hexagonal Cr₉Ga₃BaO₁₉ (space group P6₃mc) was studied in HSE06, where its theoretical E_g^dir equals 3.68 eV.
chalcopyrite AlGaN₂ was studied in PBEsol on HSE06 bands + spin-orbit coupling, where its mean mobility of electrons over crystal directions at 300 K equals 1002 cm²/Vs, its basal-plane component of the electron mobility tensor at 300 K equals 1021 cm²/Vs, its c-axis electron mobility μ_n (300 K) equals 963.6 cm²/Vs, its electron mobility μ_n (avg. in strained plane, T = 300 K) equals 992.5 cm²/Vs and its electron mobility μ_e normal to the strain plane at 300 K equals 1021 cm²/Vs. Experiment gives Al0.5Ga0.5N (alloy, P63mc) an electron mobility of 33.6 cm²/(V s) (film, doped, 1.4e+18 carriers per cm³, 295 K, Hall mobility, van der Pauw Hall effect) and an electron mobility of 74 cm²/(V s) (film, 4.4e+18 carriers per cm³, n-type, Si-In co-doped).
Ba2PdZrO6 (space group Fm-3m) was studied in r2SCAN, where its elastic tensor component C11 equals 321 GPa, its elastic tensor component C12 equals 86.9 GPa and its elastic tensor component C44 equals 88.3 GPa.
orthorhombic TaScP (space group Pnma) was studied in r2SCAN, where its V_zz(Sc) equals 0.64 ×10²¹ V/m², its asymmetry parameter of the electric field gradient at Sc equals 0.84, its abs(C_Q) for Sc equals 3.42 MHz, its highest Sc NQR frequency equals 0.677 MHz, its V_zz(Ta) equals -7.92 ×10²¹ V/m² and its asymmetry parameter of the electric field gradient at Ta equals 0.15.
Within SevenNet-0 (machine-learned potential), cubic Pd₆Sc₂B (space group Fm-3m) (remark: without LO-TO splitting) is found to have a top zone-centre optical mode of 379 cm^-1.
Within PET-OMAD-S (machine-learned potential), ZrTaC (space group C2/m) (remark: without LO-TO splitting) is found to have a top zone-centre optical mode of 643 cm^-1.
orthorhombic Rh₅RuSc₆ (space group Cmmm) was studied in r2SCAN, where its shortest Sc–Ru distance equals 2.76 Å and its shortest Sc–Rh distance equals 2.77 Å.
rhombohedral Mo₃Te₄ (space group R-3) was studied in r2SCAN, where its volume per atom equals 26.4 Å³/atom. In experiments on Mo3Te4 (R-3), the volume is 24.94 Å³/atom (293 K, diffraction).
Within r2SCAN, tetragonal IrZrSr₂O₆ (space group I4/m) is found to have an ε_2 at 3 eV excluding the intraband (Drude) term of 1.1 and an ε_2 at 5 eV excluding the intraband (Drude) term of 1.7.
monoclinic In₄Ti₂Hf₃ (space group C2/m) was studied in r2SCAN, where its number of 5p electrons per indium atom in filled states equals 2.4 and its occupied In 5p band center relative to the Fermi level equals -3.00 eV.
Within r2SCAN, orthorhombic SnNb₅ (space group Cmmm) is found to have an absorption cross section per particle volume (C_abs/V) for a small sphere immersed in water, 400 to 700 nm of 12 μm²/μm³ and an absorption cross section per particle volume (C_abs/V) for a small sphere immersed in water, 700 to 1350 nm of 3.7 μm²/μm³.
Within PBEsol, trigonal Ga₂Rh₂Ge (10-10) (space group P-3m1) (film 7.2 angstroms in thickness) is found to have an E_surf of 1.60 J/m^2.
tetragonal MnCoSr₂O₆ (space group I4/mmm) was studied in HSE06, where its maximum absolute site-projected moment within Co spheres equals 2.79 μB, its maximum absolute site-projected moment within Mn spheres equals 2.77 μB and its maximum absolute site-projected moment within O spheres equals 0.20 μB.
Within LDA, Sc3CrO6 (space group R-3) (remark: in its own antiferromagnetic order) is found to have a net spin moment of 0.00 μB/atom.
rhombohedral SnBaO₃ (11-20) (space group R-3) (film 5.7 angstroms in thickness) was studied in r²SCAN+D3(BJ), where its theoretical lowest direct band-gap energy E_dir equals 3.146 eV. In the lab, bulk SnBaO3 (Pm-3m) shows a smallest direct gap of 3.5 eV (single crystal, onset of direct absorption, approximate, ellipsometry).
P-type carriers in hexagonal SnCuPr (space group P6₃/mmc) was studied in r²SCAN + spin-orbit coupling (remark: The undoped crystal's own electrons and holes change the coefficient by 10 μV/K or more up to 10²¹ per cm³ at 300 K, up to 10²¹ at 600 K and up to 10²¹ at 900 K, and the second set's often at heavier doping and lower temperature too. Those values, of which some even have their sign reversed, hang on the overlap, and on giving electrons and holes the same relaxation time. r2SCAN can close a real gap. In the DFT code and without spin-orbit coupling, HSE06 gives these bands no gap), where its S (900 K, doping 1e+18 cm⁻³) equals -21 μV K⁻¹, its S (900 K, doping 1e+19 cm⁻³) equals -21 μV K⁻¹, its S (900 K, doping 1e+20 cm⁻³) equals -20 μV K⁻¹ and its S (900 K, doping 1e+21 cm⁻³) equals -11 μV K⁻¹.
Within HSE06, KH2F3 (space group C2/c) is found to have a theoretical E_g^dir of 9.66 eV and a theoretical band gap with SOC of 9.64 eV.
A Ni dopant on a Cu site in orthorhombic Cu₂LaSb₂Se₂O₄ (space group Fmmm) (substituted fraction x = 1/6) was studied in r²SCAN+rVV10, where its average DOS within approximately ±0.4 eV of the Fermi level equals 0.271 states/eV per atom, its spin polarization near the Fermi level equals -6.47 %, its total spin magnetic moment of the cell equals 1.188 μB and its largest local spin magnetic moment μ_spin equals 0.933 μB.
Within HSE06, ScOF (space group Pbca) is found to have a theoretical E_g^dir of 6.55 eV and a theoretical band gap with SOC of 6.53 eV.
Within r2SCAN, MgPd on amorphous SiO2 (remark: a learned potential made the glass) is found to have an effective work function (EWF) of 3.50 eV, a Φ_m,vac (separated metal slab) of 3.43 eV and an unrelaxed interfacial separation energy per unit area of 1.17 J/m^2.
CsBeMnSe3 (space group Cmcm) was studied in r²SCAN+rVV10, where its E_f equals -1.04 eV atom⁻¹.
orthorhombic FeAsO₄ (space group Imma) was studied in HSE06, where its maximum absolute site-projected moment within Fe spheres equals 4.08 μB. Experiment gives FeAsO4 (P21/c) an ordered moment of 4.01 μB (for Fe, 4.2 K, time-of-flight neutron powder diffraction).
rhombohedral LiRu₃Y₂ (space group R-3m) was studied in PET-OMat-S (machine-learned potential) (remark: without LO-TO splitting), where its top zone-centre optical mode equals 458 cm^-1.
Cu5Ge (space group R32) (+1.5% uniaxial strain along [11-20], other dimensions held) was studied in HSE06, where its average DOS within approximately ±0.2 eV of the Fermi level equals 0.234 states/eV per atom, its strain energy E_s equals 1.527 meV atom⁻¹ and its tension-positive uniaxial stress equals 2.463 GPa.